DFT results

- rock-salt PbSe (space group Fm-3m): rev-vdW-DF2 lattice parameter along the a axis 6.173 Å, mass density 8.082 g cm⁻³, ⟨dNN⟩ 3.086 Å, mean Se–neighbor distance (6 nearest neighbors) 3.086 Å [measured: a = 6.147 Å (300 K), density = 8.15 g/cm³ (300 K)]
- Ba1 Ni1 Sn3 (space group #107), (100) slab, no spin: r2SCAN meta-GGA surface energy γ 0.62 J m⁻²
- 3C-carborundum, +1.8% shear strain between [001] and [110]: DFT (PBEsol) theoretical minimum vertical band gap 4.319 eV [measured: unstrained SiC (cubic, F-43m): smallest direct gap = 6.0 eV (300 K)]
- CrSiO3 (space group Pmma): r2SCAN+U atomic volume 12.4 A^3/atom
- Ca1 Ni2 Si2 (space group #139): phonons alone in PBEsol, at 300 K 300 K mean free path of conduction electrons 8.2 nm
- LaDyO3 (space group P3m1): PET-OMat, quasi-harmonic to first order, on a structure that the potential relaxed and DFT didn't thermal expansion coefficient along the c axis at 300 K from a machine-learned potential 16.9 10⁻⁶/K
- C5SiN8 (space group I-4): PET-OMat-S (machine-learned potential) lowest zone-centre optic mode frequency (negative when imaginary) 275.9 cm-1
- K2SbNbO6 (space group Pmm2), Sr substituting for K, 1 in 8: r2SCAN+D3(BJ)-ATM+SOC (remark: doubtful: it includes the strain energy of another functional's geometry) substitutional energy -2.72 eV
- C4 Cr2 Ti1 V1 (space group #164): r2SCAN meta-GGA maximum local magnetic moment 0.76 Bohr magnetons, magnetization 0.00 T, Fermi-level spin polarization magnitude 0.0 %, FM stabilisation energy against the most favourable competing order -10 meV per magnetic atom
- Ba1 In1 Ni4 (space group #216): r2SCAN meta-GGA magnetic moment per atom 0.15 μB per atom
- H3 I3 Pt1 Rb2 (space group #157): an optimally tuned hybrid (PBE-based, with a spin-orbit correction) theoretical difference between the minimum direct gap and the fundamental gap with the optimally tuned hybrid functional 0.20 eV
- L12 LuAl3 (space group #221): phonons alone in r2SCAN, at 300 K r2SCAN electron mean free path at 300 K 20.3 nm
- ordered ReSe1.5S0.5 (space group #2): r2SCAN+rVV10 mass density 8.70 g cm⁻³, decomposition energy ΔEd (compound minus competing phases) 10 meV/atom, cohesive energy per atom 5.04 eV per atom
- calcite-type scandium orthoborate, at 1.5 GPa: r2SCAN meta-GGA theoretical minimum vertical band gap 4.849 eV
- MgNi2H3 (space group I4/mmm): r2SCAN meta-GGA magnetic moment per atom 0.00 μB per atom
- Sr4CaGaSi2 (space group I4/mcm): r2SCAN meta-GGA magnetic moment per atom 0.00 μB per atom
- Ba4 Cl5 F3 (space group #215): PET-OMAD-S (machine-learned potential) (remark: doubtful: the cell and its end members may not have kept one structure) ΔE_mix vs. Fm-3m BaF2 and Fm-3m BaCl2 143.4 meV/atom
- Ir1 Sn1 Sr1 (space group #129): DFT (PBE) magnetic moment per atom 0.00 μB per atom
- Hf2Ti6CN7 (space group I4/mmm), Sn substituting for Ti (next to 1 C and 5 N), 1 in 12: DFT (PBE) mean density of states in a window of roughly ±0.4 eV centred on EF 0.403 states/eV per atom
- Ga1 Li2 (space group #63), neutral V_{Li} (8-fold site), 36-atom cell: DFT (PBEsol) mean density of states in a window of roughly ±0.4 eV centred on EF 0.275 states/eV per atom
- cubic spinel monocalcium ferrite: r2SCAN+U+rVV10 theoretical bandgap energy 2.45 eV [measured: CaFe2O4 (Pnma): band gap = 1.92 eV (powder, diffuse reflectance)]
- Y2CF (space group P-3m1): r2SCAN meta-GGA mass density 4.80 g cm⁻³, decomposition energy ΔEd (compound minus competing phases) 15 meV/atom, cohesive energy per atom 6.01 eV per atom, electronic density of states at the Fermi level N(EF) 0.13 per eV per atom
- Ta1 W7 (space group #229): MACE-MPA-0 (machine-learned potential) atomic volume 16.3 A^3/atom
- I1 Rh1 Se1 (space group #216): r2SCAN meta-GGA magnetic moment per atom 0.00 μB per atom